formula & symmetry & system & functional & remark & result & measured \\
\hline
Fe3As2P4 & Pnnm & - & DFT (r2SCAN) & - & ρ$_{calc}$ 6.09 g cm⁻³; ΔE vs. competing phases 38 meV/atom; E$_{coh}$ 4.00 eV/atom & - \\
WIr2Cu & P4/mmm & - & DFT (PBEsol) & - & electrical resistivity at 300 K 12.6 uOhm cm & - \\
Mn$_3$FeP$_4$ & Pm & - & MS2 & - & mean density of states in a window of roughly ±0.2 eV centred on E$_F$ 0.382 states/eV per atom; electron spin polarization in an energy window around E$_F$ -44.71 %; largest local magnetic moment (spin contribution) 1.827 μB & - \\
antiperovskite La3InN & Pm-3m & - & DFT (r2SCAN) & - & r2SCAN plasma frequency 3.08 eV; line resistivity at 8 nm linewidth and 300 K (square cross-section, r2SCAN) 58.2 uOhm cm; r2SCAN electron-phonon resistivity at 77 K in the Ziman approximation 6.86 uOhm cm; temperature coefficient of the phonon-limited resistivity at 300 K in r2SCAN 0.37 % per K; τ$_{Drude}$ (300 K, r2SCAN) 12.8 fs; resistivity anisotropy ρ$_{max}$/ρ$_{min}$ (r2SCAN) 1 & - \\
EuPdTe & P6$_3$/mmc & - & DFT (PBE) & - & calculated energy band gap 0.00 eV & - \\
V$_4$MoO$_{13}$ & Pm & - & DFT (r2SCAN) & without LO-TO splitting & highest Γ-point phonon frequency 1040 cm^-1 & - \\
barium thorate & R$\bar{3}$c & - & hybrid DFT (HSE06) & - & calculated direct gap E$_g$^dir 5.22 eV & - \\
rock-salt PbSe & Fm-3m & +2.4% uniaxial strain along [001] & DFT (PBE) & - & electron effective mass 0.13 mₑ & unstrained PbSe (Fm-3m): electron mass = 0.07 m_e (300 K) \\
YNiAlSi & Cmcm & - & DFT (r2SCAN) & - & ρ$_{calc}$ 4.91 g cm⁻³; ΔE vs. competing phases 18 meV/atom; E$_{coh}$ 5.03 eV/atom; DOS(E$_F$) 0.52 per eV per atom & - \\
Ti$_3$Ta$_2$MoB$_4$ & Amm2 & - & DFT (r2SCAN) & - & E$_f$ -0.71 eV/atom & - \\
Os$_2$MnSi & Fm$\bar{3}$m & - & DFT (PBE) & - & maximum on-site magnetic moment 2.79 μB; net magnetization 0.00 T; absolute spin polarisation at the Fermi level 0.0 %; E(lowest non-FM order) − E(FM) -32 meV per magnetic atom & - \\
Zr$_2$RuC & P6$_3$/mmc & - & DFT (PBEsol) & - & single-crystal elastic constant C33 361.8 GPa; single-crystal elastic constant C44 61.22 GPa; ν (Hill average) 0.308; aggregate compressional wave velocity V$_P$ 6.095 km s⁻¹; transverse acoustic velocity v$_T$ in polycrystalline form 3.207 km s⁻¹; Debye temperature derived from elastic moduli 431.1 K & - \\
Mg$_3$TiO$_4$ & P2/c & - & DFT (r2SCAN) & - & ρ$_{calc}$ 3.99 g cm⁻³; ΔE vs. competing phases 137 meV/atom; E$_{coh}$ 5.44 eV/atom & - \\
Ba2ZrGeO6 & Fm-3m & - & DD-r2SCANH with spin-orbit coupling & - & calculated energy band gap 6.55 eV & - \\
SbTe$_4$SI$_3$ & P2$_1$/m & - & r2SCAN+D4 & - & ρ$_{calc}$ 5.31 g cm⁻³; ΔE vs. competing phases 7 meV/atom & - \\
molybdenum & - & - & LAK & - & average volume per atom 16.3 Å³ per atom & volume = 15.57 Å³/atom (diffraction) \\
TiSSe & P3m1 & ultrathin sheet, 1 layer thick & r2SCAN+D3(BJ) & - & energy of cleavage 0.42 J/m² & - \\
ThBiPo & P4/nmm & - & PET-MAD, harmonic, on a structure that the potential relaxed and DFT didn't & - & frequency of the softest zone-centre optic mode with a machine-learning interatomic potential (negative when imaginary) 50 cm^-1; ω$_{max}$(Γ) (MLIP, no LO-TO splitting) 122 cm^-1; MLIP-predicted frequency of the softest cell-doubling mode (negative for an unstable mode) 26 cm^-1; wavenumber of the largest imaginary mode from a machine-learned force field (written as negative, 0 if absent) 0 cm^-1; highest phonon frequency from a machine-learned interatomic potential 129 cm^-1; MLIP-predicted mean phonon wavenumber 83 cm^-1 & - \\
BeZrN$_2$ & Pnma & - & HSE06, on the structure from r2SCAN, of the electrons alone, at long wavelengths & - & refractive index from the HSE06 hybrid functional 2.622; optical birefringence from the HSE06 hybrid functional 0.210 & - \\
HgMnS$_2$ & P$\bar{4}$m2 & - & DFT (r2SCAN) & - & average volume per atom 23.6 Å³ per atom & - \\
Rb$_4$BaS$_3$ & Imm2 & - & r2SCAN+rVV10 & - & average volume per atom 41.3 Å³ per atom & - \\
PbReO$_4$I & R3 & - & r2SCAN+rVV10 & - & calculated energy band gap 2.81 eV & - \\
barium magnesium carbonate & R$\bar{3}$c & - & DFT (r2SCAN) & - & ρ$_{calc}$ 3.83 g cm⁻³; ΔE vs. competing phases 1 meV/atom; E$_{coh}$ 5.93 eV/atom & BaMg(CO3)2 (norsethite, R32): density = 3.837 g/cm³ (single crystal, natural) \\
YZrTi2Si2 & P4/nmm & - & DFT (r2SCAN) & - & average volume per atom 19.1 Å³ per atom & - \\
YbPdH$_3$ & Pm$\bar{3}$m & - & DFT (r2SCAN) & - & lowest principal value of ρ$_e$-ph at 300 K from the r2SCAN functional 8.50 uOhm cm; resistivity anisotropy ρ$_{max}$/ρ$_{min}$ (r2SCAN) 1; Ziman resistivity ρ$_e$-ph at T = 77 K 0.54 uOhm cm; temperature coefficient of the phonon-limited resistivity at 300 K in r2SCAN 0.65 % per K; τ$_{Drude}$ (300 K, r2SCAN) 29.5 fs; r2SCAN plasma frequency 4.42 eV & - \\
Cd$_2$FeClBr$_5$ & P3m1 & - & hybrid DFT (HSE06) & - & calculated energy band gap 0.00 eV & - \\
AlBP$_2$O$_8$ & C2 & - & DFT (r2SCAN) & - & ρ$_{calc}$ 2.69 g cm⁻³; ΔE vs. competing phases 33 meV/atom; E$_{coh}$ 5.91 eV/atom & - \\
beta-cristobalite SiO2 & I-42d & -1.5% biaxial strain in the (001) plane & DFT (PBEsol) & - & G$_{Hill}$ 29.23 GPa; E$_{Hill}$ 62.91 GPa; single-crystal elastic constant C11 80.55 GPa; single-crystal elastic constant C12 -35.35 GPa; single-crystal elastic constant C13 16.75 GPa & unstrained SiO2 (amorphous): Young's modulus = 70 GPa (293 K); unstrained SiO2 (amorphous, fused silica): shear modulus = 32 GPa \\
europium(II) carbonate & R3m & - & DFT (r2SCAN) & - & net spin moment 1.40 μB per atom & - \\
Cs$_2$PoCl$_6$ & P6$_3$mc & - & r2SCAN+rVV10 & - & ρ$_{calc}$ 4.01 g cm⁻³; ΔE vs. competing phases -86 meV/atom; E$_{coh}$ 3.02 eV/atom & Cs2PoCl6 (face-centered cubic, Fm-3m): density = 3.82 g/cm³ \\
Sr3Re2O9 & R-3m & - & DFT (r2SCAN) & - & average volume per atom 12.6 Å³ per atom & - \\
Th2CN & R-3m & - & PBEsol with the coupling to phonons & - & Sommerfeld coefficient 4.77 mJ/(mol K²) & - \\